Calculated properties

Ho5S7 in C2/m
functional: r2SCAN meta-GGA
volume per atom: 22.4 Å3/atom

α-B, pressurized to 7.5 GPa
functional: DFT-LDA
volume per atom: 6.8 Å3/atom
measured: B (R-3m) at ambient pressure: volume = 7.32 Å³/atom (diffraction)

Pt5AgSi in P4/mmm
functional: r2SCAN meta-GGA
volume per atom: 15.6 Å3/atom

orthorhombic perovskite CaRuO3
functional: r2SCAN meta-GGA
volume per atom: 11.3 Å3/atom
measured: volume = 11.29 Å³/atom (diffraction)

MnRe3Ga4Si4 in I4mm, ε_[110] = -1.5%, uniaxial
functional: DFT (PBEsol)
volume per atom: 13.1 Å3/atom

HgHfO3 in R-3, pressurized to 6 GPa
functional: r2SCAN meta-GGA
volume per atom: 13.1 Å3/atom

RuAsO4 in I4_1md
functional: r2SCAN meta-GGA
volume per atom: 10.1 Å3/atom

Ti3NbC3N in Amm2
functional: DFT (PBEsol)
volume per atom: 10.1 Å3/atom

FrCuInF6 in Imma
functional: r2SCAN meta-GGA
volume per atom: 17.2 Å3/atom

LaAl2SiSn in P3m1
functional: DFT (PBEsol)
volume per atom: 23.8 Å3/atom

ZrSc2Pt3Pd3In3 in Imm2, under biaxial strain of +1% in the (100) plane
functional: HISS
volume per atom: 17.7 Å3/atom

K2PuCl6 in C2/m
functional: r2SCAN+U
volume per atom: 31.2 Å3/atom
measured: volume = 31.14 Å³/atom (diffraction)

Rb2TlNO4 in Imm2
functional: DFT-LDA
volume per atom: 16.4 Å3/atom

RbPuV2O8 in C2/m
functional: r2SCAN+U
volume per atom: 18.4 Å3/atom

HfSb2O4S in P4/mmm
functional: r2SCAN+rVV10
volume per atom: 13.8 Å3/atom

Ti6NiPt in Pm-3
functional: PET-OMat-S (machine-learned potential)
volume per atom: 15.6 Å3/atom

RbMg4P3 in P4/mmm
functional: r2SCAN+rVV10
volume per atom: 24.0 Å3/atom

Ga4SnSb2Te in I-42m
functional: r2SCAN meta-GGA
volume per atom: 29.4 Å3/atom

Nb5Ge2As in I4/mcm
functional: r2SCAN meta-GGA
volume per atom: 16.7 Å3/atom

MgBiS2Br in C2/m
functional: MS-B86bl
volume per atom: 25.0 Å3/atom

Ba4GeN4 in P-1
functional: r2SCAN meta-GGA
volume per atom: 20.8 Å3/atom

V2Mn7Rh2Ir8 in Immm
functional: r2SCAN meta-GGA
volume per atom: 13.6 Å3/atom

Mg14CuSb in P-6m2
functional: r2SCAN meta-GGA
volume per atom: 21.6 Å3/atom

Hf4Ir3Cu in I4/mmm
functional: r2SCAN meta-GGA
volume per atom: 17.4 Å3/atom

CeThSe2 in I4_1/amd
functional: r2SCAN+rVV10
volume per atom: 26.3 Å3/atom

3R-NbSe2 in R3m
functional: rev-vdW-DF2
volume per atom: 21.8 Å3/atom
measured: volume = 21.62 Å³/atom (diffraction)

ordered Sc0.75In0.25N in I4/mmm, pressurized to 4.5 GPa
functional: r2SCAN meta-GGA
volume per atom: 11.5 Å3/atom

Sr3Fe2PbO9 in P-3m1
functional: DFT (PBEsol)
remark: doubtful: it relaxed to a cell whose proportions differ from the given one's by over 8%
volume per atom: 12.8 Å3/atom

C17H12ClNO2 in P-1
functional: r2SCAN+rVV10
volume per atom: 9.6 Å3/atom

Tb3ThC2 in R-3m
functional: vdW-DF-cx
volume per atom: 22.7 Å3/atom

BiTiO3 in P4mm
functional: r2SCAN+U+rVV10
volume per atom: 13.5 Å3/atom

C2H8N4O3 in P21/c, at 0.5 GPa
functional: r2SCAN+D4
volume per atom: 8.2 Å3/atom
measured: C2H8N4O3 (P21/c) at ambient pressure: volume = 8.65 Å³/atom (293 K, diffraction)